DFT results

Experiment gives NaMgF3 (Pnma) a shear modulus of 46.7 GPa (perovskite, 298 K, Voigt-Reuss-Hill average). We ran vdW-DF2 on perovskite sodium magnesium fluoride [Pnma] and found that its isotropic modulus of rigidity is 41.9 GPa, its isotropic Young's modulus is 105 GPa, its isotropic Poisson's ratio is 0.255, its elastic stiffness coefficient c11 is 135 GPa, its elastic stiffness coefficient c12 is 41.6 GPa and its elastic stiffness coefficient c13 is 49.1 GPa.
Measurements on Ni3Al (Pm-3m) find a shear modulus of 77.8 GPa (L1_2), a Young's modulus of 203.1 GPa (cubic L12, ceramic, 300 K), a Poisson's ratio of 0.305 (cubic L12, ceramic, 300 K), a C11 of 227 GPa (γ') and a C12 of 148 GPa (γ'). When γ′-trinickel aluminide is calculated with optB86b-vdW, the isotropic modulus of rigidity is 90.7 GPa, the isotropic Young's modulus is 235 GPa, the isotropic Poisson's ratio is 0.296, the elastic stiffness coefficient c11 is 259 GPa, the elastic stiffness coefficient c12 is 159 GPa and the elastic stiffness coefficient c13 is 159 GPa.
Experiment gives CoAl (Pm-3m) a Young's modulus of 294 GPa (B2). We ran optB86b-vdW on B2 cobalt aluminide [Pm3̄m] and found that its isotropic modulus of rigidity is 123 GPa, its isotropic Young's modulus is 302 GPa, its isotropic Poisson's ratio is 0.231, its elastic stiffness coefficient c11 is 314 GPa, its elastic stiffness coefficient c12 is 124 GPa and its elastic stiffness coefficient c13 is 124 GPa.
In the lab, RbCl (Fm-3m) shows a shear modulus of 7.63 GPa, a Young's modulus of 19.73 GPa (NaCl structure, polycrystal, 298 K, Voigt-Reuss-Hill average of single-crystal constants, from single-crystal elastic constants), a Poisson's ratio of 0.29 (cubic, 293 K, polycrystal average from single-crystal data), a C11 of 36.1 GPa (cubic, 298 K) and a C12 of 6.49 GPa (NaCl type, single crystal, 4.2 K). When B1 rubidium chloride is calculated with DFT-PBE, the isotropic modulus of rigidity is 7.67 GPa, the isotropic Young's modulus is 19.5 GPa, the isotropic Poisson's ratio is 0.271, the elastic stiffness coefficient c11 is 31.8 GPa, the elastic stiffness coefficient c12 is 5.4 GPa and the elastic stiffness coefficient c13 is 5.4 GPa.